Y2Zr3N6 [C2/m] by r²SCAN => mass density 5.72 g/cm³, energy relative to competing phases 62 meV atom⁻¹, cohesion energy 6.74 eV atom⁻¹
HfMn2Si2 [I4/mmm] by r²SCAN => calculated bandgap energy 0.00 eV
K2LiGaAs2 [Cmce], (110) surface, 14.4 Å film by HSE06 => E_vac − E_CBM 2.17 eV
FrCoCl3 [P6_3/mmc] by r2SCAN+U+rVV10 => mean Bader effective charge Q_B of Fr 0.89 e, mean Bader effective charge Q_B of Co 1.26 e, mean Bader effective charge Q_B of Cl -0.72 e
TlCuHfSe3 [Cmcm] by HSE06 => lattice thermal conductivity (LTC) along the highest-LTC direction, HSE06-BTE, 300 K 1.13 W m⁻¹ K⁻¹
Ag2HgGeSeS3 [Cm], selenium monovacancy (V_Se) by r2SCAN with HSE06 band edges (remark: further charges may be stable) => (+2/0) defect level above the top of the valence band 0.50 eV, (+2/0) defect level below the bottom of the conduction band 0.54 eV
Sr2CrSnO6 [P4/mmm] by r2SCAN+U => m_n* parallel to the (001) plane 15 m₀
ScGaAl [Pnma] by r²SCAN => main component V_zz of the EFG tensor at Sc -0.72 ×10²¹ V/m², Sc quadrupolar asymmetry parameter η_Q 0.64, magnitude of e²qQ/h at the Sc site 3.81 MHz, highest nuclear quadrupole resonance frequency of scandium 0.781 MHz, main component V_zz of the EFG tensor at Ga 5.45 ×10²¹ V/m², Ga quadrupolar asymmetry parameter η_Q 0.11
Ti6Cd2Cu [Fmmm], +2.25% uniaxial strain along [010] by PET-MAD-S 1.6 (machine-learned potential) => wavenumber of the lowest-lying optical phonon at the Brillouin zone centre (negative if imaginary) 82.16 cm^-1
C20H10N2 [P-1], at 4 GPa by LDA => V/N 8.0 Å^3/atom [measured: C20H10N2 (P-1) at ambient pressure: volume 10.24 Å³/atom (100 K, diffraction)]
YAlN2 [P3m1], -1.5% biaxial strain in the (10-10) plane, other dimensions held by MGGAC => calculated min. direct gap 3.343 eV
FeTi2O2(PO4)2 [P2_1/c] by r2SCAN+U => root-mean-square displacement of Fe along one axis at 0 K 0.043 angstrom, root-mean-square displacement of Ti along one axis at 0 K 0.039 angstrom, root-mean-square displacement of P along one axis at 0 K 0.039 angstrom, root-mean-square displacement of O along one axis at 0 K 0.059 angstrom
Ca3Tl3Se2SCl3 [Cm] by LDA (remark: doubtful) => electron band mass 1.21 m₀
Ga4TiO8 [Cmce], no spin by r²SCAN => V/N 10.7 Å^3/atom
Ba3TeS2 [Immm] by r2SCAN+rVV10 => E_hull 45 meV atom⁻¹, cohesion energy 4.85 eV atom⁻¹, mass density 4.63 g/cm³, formation energy E_f calculated with spin–orbit coupling (SOC) -2.290 eV atom⁻¹
Sr3ZnSi2 [P2_1/c] by r²SCAN => mean Bader effective charge Q_B of Sr 1.37 e, mean Bader effective charge Q_B of Zn -0.59 e, mean Bader effective charge Q_B of Si -1.76 e